compound; space group; system; theory; remark; result; expt.
Zr₃CS₄; R3̄m; -; DFT (r2SCAN); -; "density 4.19 g/cm³; energy above competing phases 137 meV/atom; cohesive energy 6.08 eV/atom; states at Fermi level 0.08 per eV per atom"; -
Sc2MgSe4; R3m; -; DFT (PBEsol); -; elastic Debye temperature 206.5 K; -
Ca₃SiO; Imma; -; hybrid DFT (HSE06); -; volume 20.8 Å³/atom; Ca3SiO (Pnma): volume = 20.98 Å³/atom (diffraction)
Si₂CN₄; Aea2; ε_biax = -3% in the (010) plane; GFN1-xTB (tight binding); -; "hole mass (harmonic mean over directions) 2.663 m_e; energy relative to the unstrained cell 14.12 meV/atom; mean in-plane stress, positive in tension -5.261 GPa"; -
Hf₂TeS₆; C2/m; holes; HSE06 + spin-orbit coupling; -; "Seebeck coefficient at 600 K (doping 1e+18 per cm³) 688 μV/K; Seebeck coefficient at 600 K (doping 1e+19 per cm³) 489 μV/K; Seebeck coefficient at 600 K (doping 1e+20 per cm³) 292 μV/K; Seebeck coefficient at 600 K (doping 1e+21 per cm³) 103 μV/K"; -
amorphous-SiO₂/mostly crystalline HfO₂ interface with an oxide layer of Nb and Y in a 50:50 ratio; -; -; DFT (r2SCAN); a learned potential made the glass; "threshold shift -0.158 V; added thickness 2.933 Å; energy per cation from its crystalline oxide -0.154 eV"; -
GdK₂Br₅; Pnma; -; PBEsol, at the ground state's structure; -; estimated depth of Ce³⁺'s 5d level below the conduction band 1.14 eV; -
Zn₄Co₂Y₃; C2/m; -; DFT (r2SCAN); -; volume 19.3 Å³/atom; -
monoclinic zirconium dioxide; P2₁/c; nitrogen on the oxygen site neighboring a fluorine interstitial defect; PBE0; "N_O–F_i(0) can rearrange into a lower defect; N_O–F_i can rearrange into a lower defect; F_i can rearrange into a lower defect"; binding energy (positive if they attract) (N_O(+1) + F_i(-1) → N_O–F_i(0)) 1.33 eV; -
Al₂Cr₃VC₂; P3m1; -; DFT (r2SCAN); -; "states at the Fermi level per eV per atom of its element (V 3d) 1.09; states at the Fermi level per eV per atom of its element (Cr 3d) 0.89; states at the Fermi level per eV per atom of its element (Al 3p) 0.10; states at the Fermi level per eV per atom of its element (C 2p) 0.079"; -
Ni2SiO4; Fd-3m; -; r2SCAN+U; -; "energy above hull 0.0 meV/atom; density 5.32 g/cm³"; density = 5.35 g/cm³ (spinel, 298 K, X-ray)
GaRuHfSc; P4mm; -; DFT (r2SCAN); -; "interband ε2 (3 eV) 19; interband ε2 (5 eV) 13"; -
Pd₂Te₃; Pmmn; -; r2SCAN+rVV10; -; "energy above hull 93 meV/atom; cohesive energy 3.55 eV/atom; density 6.92 g/cm³; formation energy with spin-orbit coupling -0.258 eV/atom"; -
Cr₂Sc₂Ge₂C; C2/m; -; DFT (r2SCAN); -; "states at the Fermi level per eV per atom of its element (Sc 3d) 0.46; states at the Fermi level per eV per atom of its element (Cr 3d) 0.64; states at the Fermi level per eV per atom of its element (Ge 4s) 0.015; states at the Fermi level per eV per atom of its element (Ge 4p) 0.11; states at the Fermi level per eV per atom of its element (C 2p) 0.069"; -
Cu₉SbAs₂S₁₂; I4̄2m; -; r2SCAN + spin-orbit coupling; The undoped crystal's own electrons and holes change the coefficient by 10 μV/K or more up to 10²⁰ per cm³ at 300 K, up to 10²⁰ at 600 K and up to 10²¹ at 900 K, and the second set's often at heavier doping and lower temperature too. Those values hang on the overlap, and on giving electrons and holes the same relaxation time. r2SCAN can close a real gap. HSE06 gives these bands a gap of 0.62 eV; "undoped Seebeck coefficient with scattering by density of states (300 K) -50 μV/K; undoped Seebeck coefficient with scattering by density of states (600 K) -38 μV/K; undoped Seebeck coefficient with scattering by density of states (900 K) -28 μV/K"; -
SnMn₃; Fm3̄m; double counting: fixed, bands: r2scan, kelvin: 600; r2SCAN+DMFT at 600 K with a fixed double counting, paramagnetic; -; "paramagnet's gap by DMFT 0.0 eV; paramagnet's largest lasting local moment along one axis by DMFT 3.54 μB; largest instantaneous local moment along one axis by DMFT 3.69 μB"; SnMn3 (P63/mmc): band gap = 0 eV (a metal, no gap)